DFT results

In experiments on YH2 (Fm-3m), the shear modulus is 56.6 GPa (polycrystal, resonant ultrasound spectroscopy), the Young's modulus is 139 GPa (polycrystal, resonant ultrasound spectroscopy), the density is 4.41 g/cm³ and the bulk modulus is 85.34 GPa (polycrystal, resonant ultrasound spectroscopy).
Task: estimate the r2SCAN result for delta-YH2 in #225.
Answer: shear modulus of elasticity 58.3 GPa, E 142 GPa, Poisson's ratio σ 0.22, mass per unit volume 4.29 g cm⁻³, bulk modulus (K) 85.2 GPa and universal elastic anisotropy (AU) 0.48

Task: estimate the r2SCAN result for the yttrium iron copper silicide YFeCuSi2 in #119.
Answer: shear modulus of elasticity 80.3 GPa, E 198 GPa, Poisson's ratio σ 0.23, mass per unit volume 5.64 g cm⁻³, bulk modulus (K) 123 GPa and universal elastic anisotropy (AU) 0.13

Q: What does r²SCAN+rVV10 give for GaGe2As in #160?
A: The shear modulus of elasticity is 51 GPa and the E is 124 GPa.

Task: estimate the r2SCAN result for the lanthanum rhodium copper silicide La3Rh2Cu2Si4 in #71.
Answer: shear modulus of elasticity 65.4 GPa, E 164 GPa, Poisson's ratio σ 0.26, mass per unit volume 6.70 g cm⁻³, bulk modulus (K) 112 GPa and universal elastic anisotropy (AU) 0.14

Q: What does r2SCAN give for intermetallic Ca2Ag3AuGa4 in #115?
A: The shear modulus of elasticity is 19.4 GPa, the E is 53.3 GPa, the Poisson's ratio σ is 0.37, the mass per unit volume is 7.14 g cm⁻³, the bulk modulus (K) is 68.9 GPa and the universal elastic anisotropy (AU) is 0.37.

Task: estimate the r2SCAN result for Mn2Co2NiIrAl2 in P-4m2.
Answer: shear modulus of elasticity 109 GPa, E 275 GPa, Poisson's ratio σ 0.26, mass per unit volume 9.02 g cm⁻³, bulk modulus (K) 191 GPa and universal elastic anisotropy (AU) 0.87

Task: estimate the r2SCAN result for the yttrium cobalt silicide YCoSi2 in #63.
Answer: shear modulus of elasticity 65.0 GPa, E 168 GPa, Poisson's ratio σ 0.29, mass per unit volume 5.26 g cm⁻³, bulk modulus (K) 132 GPa and universal elastic anisotropy (AU) 0.18

Task: estimate the r2SCAN result for MoPt2GeSi2 in #26.
Answer: shear modulus of elasticity 93.5 GPa, E 242 GPa, Poisson's ratio σ 0.30, mass per unit volume 11.3 g cm⁻³, bulk modulus (K) 198 GPa and universal elastic anisotropy (AU) 0.42

In the lab, Sr2EuSbO6 (tetragonal) shows a density of 6.3 g/cm³.
Task: estimate the r2SCAN result for double perovskite Sr2EuSbO6.
Answer: shear modulus of elasticity 65.2 GPa, E 169 GPa, Poisson's ratio σ 0.30, mass per unit volume 6.27 g cm⁻³, bulk modulus (K) 138 GPa and universal elastic anisotropy (AU) 0.09

Q: What does r²SCAN+rVV10 give for Ag2HgSnTe2Se2 in #5?
A: The shear modulus of elasticity is 12.1 GPa, the E is 32.7 GPa, the Poisson's ratio σ is 0.35, the mass per unit volume is 6.52 g cm⁻³, the bulk modulus (K) is 36.3 GPa and the universal elastic anisotropy (AU) is 1.3.

Q: What does r2SCAN give for intermetallic TiCu4In in #216?
A: The shear modulus of elasticity is 58.0 GPa, the E is 152 GPa, the Poisson's ratio σ is 0.31, the mass per unit volume is 8.34 g cm⁻³, the bulk modulus (K) is 136 GPa and the universal elastic anisotropy (AU) is 0.23.

In experiments on EuI2 (monoclinic, P21/c), the density is 5.5 g/cm³ (298 K).
Q: What does r²SCAN+rVV10 give for the europium iodide EuI2 in #62?
A: The shear modulus of elasticity is 10.4 GPa, the E is 26.7 GPa, the Poisson's ratio σ is 0.28, the mass per unit volume is 5.53 g cm⁻³, the bulk modulus (K) is 19.9 GPa and the universal elastic anisotropy (AU) is 0.48.

Task: estimate the r2SCAN result for PdAg8Au3 in P2/m.
Answer: shear modulus of elasticity 32.1 GPa, E 88.5 GPa, Poisson's ratio σ 0.38, mass per unit volume 12.6 g cm⁻³, bulk modulus (K) 121 GPa and universal elastic anisotropy (AU) 1.2

Task: estimate the r2SCAN result for the calcium hafnium rhodium arsenide Ca2HfRh4As3 in #115.
Answer: shear modulus of elasticity 50.5 GPa, E 134 GPa, Poisson's ratio σ 0.33, mass per unit volume 8.14 g cm⁻³, bulk modulus (K) 132 GPa and universal elastic anisotropy (AU) 0.28

Task: estimate the r²SCAN+U+rVV10 result for the copper oxide CuO in #15.
Answer: shear modulus of elasticity 50 GPa and E 135 GPa

Task: estimate the r2SCAN result for the scandium magnesium oxide Sc3MgO in #47.
Answer: shear modulus of elasticity 49.5 GPa, E 123 GPa, Poisson's ratio σ 0.24, mass per unit volume 3.13 g cm⁻³, bulk modulus (K) 76.6 GPa and universal elastic anisotropy (AU) 1.3